Computed values

Mo2RhTi5 (space group Pbam, No. 55) by r2SCAN → energy above hull 33 meV/atom, cohesive energy 5.30 eV/atom, states at Fermi level 0.74 per eV per atom, unenhanced Sommerfeld coefficient 14.00 mJ/(mol K²), density 6.99 g/cm³
Pd6Sn2Sr3 (space group Im-3m, No. 229) by r2SCAN → energy above hull 49 meV/atom, cohesive energy 3.99 eV/atom, states at Fermi level 0.59 per eV per atom, unenhanced Sommerfeld coefficient 15.4 mJ/(mol K²), density 7.61 g/cm³, formation energy with spin-orbit coupling -0.668 eV/atom
IrTi3 (space group Fm-3m, No. 225) by PBEsol+DMFT → electronic heat capacity coefficient γ 21.072 mJ/(mol K²); vs measured: IrTi3 (Pm-3n): Sommerfeld coefficient 22.48 mJ/(mol K²) (from the heat capacity, on a polycrystal)
BiCa2InO6 (space group R-3, No. 148) by r2SCAN → vibrational entropy (50 K) 17 J/(mol K), vibrational entropy (100 K) 63 J/(mol K), vibrational entropy (200 K) 156 J/(mol K), vibrational entropy (298 K) 231 J/(mol K), vibrational entropy (600 K) 386 J/(mol K), vibrational entropy (1000 K) 509 J/(mol K)
Y2Nb3Si4 (space group P41212) by r2SCAN → energy above hull 0.0 meV/atom, cohesive energy 6.00 eV/atom, states at Fermi level 0.37 per eV per atom, unenhanced Sommerfeld coefficient 7.83 mJ/(mol K²), density 5.82 g/cm³
GaO4V (space group Pc, No. 7) by a learned potential, harmonic, at constant volume, without any electrons' part, on a structure that the potential relaxed and DFT didn't → harmonic heat capacity at 298 K by a learned potential 106.8 J/(mol K)
B2CaPt6 (space group P6/mmm, No. 191) by r2SCAN → energy above hull 0.0 meV/atom, cohesive energy 6.04 eV/atom, states at Fermi level 0.28 per eV per atom, unenhanced Sommerfeld coefficient 5.85 mJ/(mol K²), density 13.91 g/cm³, formation energy with spin-orbit coupling -0.605 eV/atom
La2NiPt3Sb4 (space group P-4m2, No. 115) by r2SCAN → energy above hull 54 meV/atom, cohesive energy 4.88 eV/atom, states at Fermi level 0.32 per eV per atom, unenhanced Sommerfeld coefficient 7.5 mJ/(mol K²), density 10.4 g/cm³, formation energy with spin-orbit coupling -0.888 eV/atom
GeNb2Ni (space group P21/m, No. 11) by r2SCAN → energy above hull 77 meV/atom, cohesive energy 5.74 eV/atom, states at Fermi level 0.79 per eV per atom, unenhanced Sommerfeld coefficient 7.48 mJ/(mol K²), density 8.48 g/cm³
CsRb2PdF5 (space group P4/mbm) by r2SCAN → vibrational entropy (50 K) 57.6 J/(mol K), vibrational entropy (100 K) 140.4 J/(mol K), vibrational entropy (200 K) 257.4 J/(mol K), vibrational entropy (298 K) 335.7 J/(mol K), vibrational entropy (600 K) 485.1 J/(mol K), vibrational entropy (1000 K) 597.6 J/(mol K)
AuInMg (space group F-43m, No. 216) by r2SCAN, harmonic → ratio of the lowest phonon gap's upper edge to its lower (1 if there is no gap) by r2SCAN 1.49, zero-point energy by r2SCAN 24.1 meV per atom, vibrational entropy at 298 K by r2SCAN 121.2 J/(mol K)
Ge2IrRh (space group Pmc21, No. 26), 1/1 superlattice by PBEsol+DMFT → electronic heat capacity coefficient γ 4.976 mJ/(mol K²)
CoGaRuTa (space group P-42m, No. 111) by PBEsol+DMFT → electronic heat capacity coefficient γ 12.056 mJ/(mol K²)
AgAlCo2 (space group P-6m2, No. 187), (11-20) facet, thickness t = 5.3 Å by PBEsol+DMFT → electronic heat capacity coefficient γ 110.20 mJ/(mol K²)
C2CuZr4 (space group Cmcm, No. 63) by r2SCAN → energy above hull 36 meV/atom, cohesive energy 6.63 eV/atom, states at Fermi level 0.59 per eV per atom, unenhanced Sommerfeld coefficient 9.73 mJ/(mol K²), density 6.67 g/cm³
OTi3 (space group R32, No. 155), under an applied pressure of 8 GPa by PBEsol+DMFT → electronic heat capacity coefficient γ 5.416 mJ/(mol K²)
NiPd6Sn (space group P4/mmm, No. 123) by r2SCAN → energy above hull 64 meV/atom, cohesive energy 4.27 eV/atom, states at Fermi level 0.90 per eV per atom, unenhanced Sommerfeld coefficient 16.96 mJ/(mol K²), density 11.22 g/cm³, formation energy with spin-orbit coupling -0.204 eV/atom
HfAg3 (space group P4/nmm) by r2SCAN → energy above hull 36 meV/atom, cohesive energy 3.76 eV/atom, states at Fermi level 0.39 per eV per atom, unenhanced Sommerfeld coefficient 3.64 mJ/(mol K²), density 11.23 g/cm³, formation energy with spin-orbit coupling -0.019 eV/atom
In2LiSr3 (space group P-3m1, No. 164) by r2SCAN → energy above hull 15 meV/atom, cohesive energy 2.36 eV/atom, states at Fermi level 0.55 per eV per atom, unenhanced Sommerfeld coefficient 7.80 mJ/(mol K²), density 4.04 g/cm³
Co2FeO4 (space group Imma, No. 74) by r2SCAN+U → isochoric heat capacity (50 K) 11.2 J/(mol K), isochoric heat capacity (100 K) 41.3 J/(mol K), isochoric heat capacity (200 K) 97.3 J/(mol K), isochoric heat capacity (298 K) 129.5 J/(mol K), isochoric heat capacity (600 K) 161.0 J/(mol K), isochoric heat capacity (1000 K) 169.4 J/(mol K); vs measured: Co2FeO4 (spinel, Fd-3m): heat capacity 34.27 cal/(mol K) (298 K)
Au2CuSc (space group Pmmn, No. 59) by r2SCAN → energy above hull 99 meV/atom, cohesive energy 4.25 eV/atom, states at Fermi level 0.42 per eV per atom, unenhanced Sommerfeld coefficient 3.96 mJ/(mol K²), density 12.52 g/cm³, formation energy with spin-orbit coupling -0.576 eV/atom
FeMoO6Ta (space group P42nm, No. 102) by r2SCAN+U → isochoric heat capacity (50 K) 24.3 J/(mol K), isochoric heat capacity (100 K) 68.4 J/(mol K), isochoric heat capacity (200 K) 135.9 J/(mol K), isochoric heat capacity (298 K) 171.0 J/(mol K), isochoric heat capacity (600 K) 207.9 J/(mol K), isochoric heat capacity (1000 K) 217.8 J/(mol K)
β-BaP2Zn2 by r2SCAN → vibrational entropy (50 K) 24.5 J/(mol K), vibrational entropy (100 K) 67.0 J/(mol K), vibrational entropy (200 K) 133.5 J/(mol K), vibrational entropy (298 K) 179.0 J/(mol K), vibrational entropy (600 K) 263.0 J/(mol K), vibrational entropy (1000 K) 326.0 J/(mol K)
AuNb5Rh6 (space group Immm, No. 71) by r2SCAN → energy above hull 30 meV/atom, cohesive energy 6.11 eV/atom, states at Fermi level 0.69 per eV per atom, unenhanced Sommerfeld coefficient 19.4 mJ/(mol K²), density 11.37 g/cm³, formation energy with spin-orbit coupling -0.428 eV/atom
BaMgInAl2 (space group Imm2) by r2SCAN → energy above hull 31 meV/atom, cohesive energy 2.99 eV/atom, states at Fermi level 0.35 per eV per atom, unenhanced Sommerfeld coefficient 4.10 mJ/(mol K²), density 4.14 g/cm³
Au2PtZn (space group P4mm, No. 99) by r2SCAN → energy above hull 80 meV/atom, cohesive energy 3.74 eV/atom, states at Fermi level 0.28 per eV per atom, unenhanced Sommerfeld coefficient 2.64 mJ/(mol K²), density 17.08 g/cm³, formation energy with spin-orbit coupling -0.224 eV/atom
B6BrCs3H12S4 (space group P63mc, No. 186) by r2SCAN → isochoric heat capacity (50 K) 120 J/(mol K), isochoric heat capacity (100 K) 177 J/(mol K), isochoric heat capacity (200 K) 260 J/(mol K), isochoric heat capacity (298 K) 333 J/(mol K), isochoric heat capacity (600 K) 468 J/(mol K), isochoric heat capacity (1000 K) 549 J/(mol K)
ITl (space group Cmcm, No. 63) by r2SCAN+rVV10 → vibrational entropy (50 K) 40.0 J/(mol K), vibrational entropy (100 K) 71.2 J/(mol K), vibrational entropy (200 K) 104.8 J/(mol K), vibrational entropy (298 K) 124.6 J/(mol K), vibrational entropy (600 K) 159.4 J/(mol K), vibrational entropy (1000 K) 184.8 J/(mol K); vs measured: standard entropy 29.4 cal/(mol K) (II, 298 K)
Au2Ge2Sr (space group P4/nmm, No. 129) by r2SCAN → energy above hull 0.0 meV/atom, cohesive energy 3.79 eV/atom, states at Fermi level 0.35 per eV per atom, unenhanced Sommerfeld coefficient 4.20 mJ/(mol K²), density 9.68 g/cm³, formation energy with spin-orbit coupling -0.529 eV/atom; vs measured: Au2Ge2Sr (ThCr2Si2 type, I4/mmm): density 9.89 g/cm³ (X-ray density, X-ray diffraction)
amorphous Fe56Nb20B13Ga11 by r2SCAN (remark: a learned potential made the glass) → vibrational entropy at 300 K 3.39 k_B per atom, zero-point energy 42.5 meV/atom
Co5Ni2Pd (space group R3m, No. 160), under an applied pressure of 15 GPa by PBEsol+DMFT → electronic heat capacity coefficient γ 91.84 mJ/(mol K²)
C2TiW (space group R-3m, No. 166) by r2SCAN → energy above hull 110 meV/atom, cohesive energy 7.47 eV/atom, states at Fermi level 0.29 per eV per atom, unenhanced Sommerfeld coefficient 2.68 mJ/(mol K²), density 10.42 g/cm³, formation energy with spin-orbit coupling -0.484 eV/atom